r2SCAN+rVV10 shifted to the HSE06 gap run on C13H11Cl2NO4 [P-1] finished: refractive index n (λ → ∞) = 1.84, optical dielectric constant = 3.40, RI at 589 nm = 1.97, long-wavelength birefringence = 0.489, 589 nm birefringence = 0.665, E_onset (direct absorption, α = 1/μm) = 2.38 eV
r2SCAN run on VNi2S4 [Imma] finished: n(Ni 3d) per atom summed over filled states = 8.6, mean energy of the filled nickel 3d states measured from the Fermi level = -2.49 eV, n(V 3d) per atom summed over filled states = 3.7, mean energy of the filled vanadium 3d states measured from the Fermi level = -2.30 eV, n(S 3p) per atom summed over filled states = 4.6, mean energy of the filled sulfur 3p states measured from the Fermi level = -3.95 eV
an optimally tuned hybrid with spin-orbit coupling run on CrBaO4 [Pnma], geometry: r2SCAN finished: calculated smallest valence-to-conduction band separation at the same k-point = 5.17 eV; vs expt.: band gap = 2.63 eV (powder, UV-visible diffuse reflectance)
HSE06 run on V2HfF8 [C2/m] finished: calculated bandgap energy = 3.69 eV
r2SCAN run on Sc5SiS4 [I4/m] finished: λ = 0.36, partial λ of the lowest three phonon branches relative to λ_tot = 13 %, superconducting transition temperature = 0.18 K, Tc^aniso = 0.22 K, McMillan superconducting critical temperature = 0.20 K, Tc (Allen-Dynes) = 0.20 K
PBEsol + SOC run on Al2TaTi3C2 [P3m1] finished: Drude plasma energy = 3.2 eV, vF,rms = 0.37 ×10⁶ m/s, density of states at the Fermi level for both spins = 0.37 per eV per atom, λ = 0.20, transport electron-phonon coupling constant = 0.21, median phonon energy weighted by α_tr²F(ω)/ω = 32 meV
r2SCAN run on AuAg7Si2O8 [P1] (remark: no self-trapped carrier was found) finished: EST (electron) = 0.00 eV
r2SCAN run on RbCu2VS4 [Ama2] (remark: signs depend on the cell's orientation) finished: piezoelectric strain tensor component d15 = 17.9 pC/N, piezoelectric strain tensor component d24 = 1.9 pC/N, piezoelectric strain tensor component d31 = 1.6 pC/N, piezoelectric strain tensor component d32 = -1.0 pC/N, piezoelectric strain tensor component d33 = 1.0 pC/N
r2SCAN run on Y8CSe4S3 [R-3m] finished: average Bader charge of Y = 1.73 e, average Bader charge of C = -2.50 e, average Bader charge of Se = -1.53 e, average Bader charge of S = -1.74 e
HSE06 + SOC run on In2SiS3 [P-1] finished: thermoelectric power of the undoped crystal at 600 K = -12 μV/K, thermoelectric power of the undoped crystal at 900 K = 9 μV/K
r2SCAN run on PdAg2Rb3F9 [P-3m1] finished: cell volume per atom = 16.4 Å3/atom
r2SCAN run on SrPb3Ti4O12 [Amm2], Ga substituting for Pb (site 1 of 3), 1 in 6 finished: lattice constant a = 7.659 Å, b lattice parameter = 7.632 Å, c = 8.986 Å, average of the 4 shortest interatomic distances from the doping site = 2.024 Å, volumetric strain based on volume per atom = 1.949 %
r2SCAN+U run on CuH2Se2O6 [P21/c] finished: largest on-site spin moment (sphere-integrated) = 0.72 Bohr magnetons, energy by which the best altermagnetic configuration is favored over the best non-altermagnetic one = -0.2 meV per magnetic atom
PBEsol run on CdBeSe2 [I-42d] finished: hole conductivity effective mass (directional harmonic mean) = 0.355 m₀, Hill-averaged shear modulus GH = 29.20 GPa, Young's modulus (Voigt–Reuss–Hill average) = 76.10 GPa, elastic modulus C11 = 95.76 GPa, elastic modulus C12 = 53.17 GPa
r2SCAN+rVV10 shifted to the HSE06 gap run on Ba2AsI [R-3m] finished: refractive index n (λ → ∞) = 2.39, optical dielectric constant = 5.69, RI at 589 nm = 2.75, long-wavelength birefringence = 0.011, 589 nm birefringence = 0.022, E_onset (direct absorption, α = 1/μm) = 1.83 eV
optB86b-vdW run on beta-FeB finished: lattice constant a = 5.389 Å, b lattice parameter = 2.938 Å, c = 3.977 Å; vs expt.: a = 5.51, b = 2.95, c = 4.06 Å (powder, room-temperature XRD, on the paper's own axes)
r2SCAN run on Li5Rb2B7O14 [Ama2] (remark: signs depend on the cell's orientation) finished: ionic Pockels coefficient r23 = 0.35 pm/V, ionic Pockels coefficient r42 = 0.12 pm/V, ionic Pockels coefficient r13 = 0.06 pm/V, ionic Pockels coefficient r33 = 0.16 pm/V, ionic Pockels coefficient r51 = -0.24 pm/V
PBEsol run on ZrGe3 [Cmcm] finished: Hill-averaged shear modulus GH = 69.73 GPa, Young's modulus (Voigt–Reuss–Hill average) = 172.7 GPa, Voigt-Reuss-Hill Poisson ratio ν_VRH = 0.238, longitudinal wave velocity of the polycrystalline aggregate = 5.323 km s⁻¹, speed of sound (shear waves, polycrystal) = 3.120 km s⁻¹, elastic-constant Debye temperature TD = 393.6 K
mBJ run on ScGeIO6 [P312], cell parameters taken from ScPbIO6 finished: strong-absorption onset (α = 10 μm⁻¹) = 3.808 eV, reflectivity at 589 nm = 11.74 %, RI at 589 nm = 2.042, extinction coefficient at 589 nm = 0.000, RI at 193 nm = 2.030, extinction coefficient at 193 nm = 0.775
PBEsol+SOC run on MnSn3O [Pm-3m] finished: magnetization M = 0.84 μB per atom
r2SCAN run on Pd12SnSb3 [P4/mmm] finished: (ρλ)_max (worst transport axis) = 20.6 ×10⁻¹⁶ Ω m²
r2SCAN run on InMg5 [P-62m] finished: average Bader charge of In = -3.18 e
r2SCAN run on AgNi8Sc3 [R3m] finished: G-modulus = 73 GPa, modulus of elasticity = 190 GPa
r2SCAN run on CaHgP2O7 [P-1] finished: average Bader charge of Ca = 1.69 e, average Bader charge of Hg = 1.24 e, average Bader charge of P = 3.87 e, average Bader charge of O = -1.52 e
r2SCAN+D4 run on Hf3Lu4S12 [P-3] finished: cell volume per atom = 23.4 Å3/atom
r2SCAN run on tetragonal CuZr2, (112) surface plane finished: work function Φ = 3.47 eV
r2SCAN and r2SCAN+rVV10 run on AlInAg2Se4 [I-4] finished: largest component of the Pockels tensor = 4.46 pm/V, (n³r)_max = 82.5 pm/V, largest n³r divided by the dielectric constant along the field = 8.58 pm/V
r2SCAN+rVV10 run on CrLiBr4 [P2/m], 2D sheet, 1-layer slab finished: hole conductivity effective mass (directional harmonic mean) = 0.873 m₀, largest local magnetic moment (spin contribution) = 2.950 Bohr magnetons
r2SCAN run on Ga6Ru5Sc [Immm] finished: Vzz(Sc) = 2.54 ×10²¹ V/m², EFG asymmetry parameter η at the Sc site = 0.93, abs(CQ) for Sc = 13.5 MHz, highest Sc NQR frequency = 2.63 MHz
r2SCAN run on orthorhombic MnSb2S4 (remark: without LO-TO splitting) finished: highest Γ-point phonon frequency = 350 cm-1
r2SCAN run on AmCuOTe [P4/nmm] finished: unscreened free-carrier plasma energy ħω_p = 1.50 eV, unscreened plasma energy (minimum over polarisation directions) = 0.57 eV, lowest plasmon energy = 14.58 eV, solar absorptance αs (opaque) = 72 %, light transmittance τv of a 10 nm layer = 78 %, hyperbolic spectral bandwidth Δ(ħω) = 0.10 eV
r2SCAN with HSE06 band edges run on chalcopyrite SnBeP2, Al_Be defect, at the allowed chemical potentials that minimize its formation energy finished: defect formation energy E^f for a mid-gap Fermi level = 0.23 eV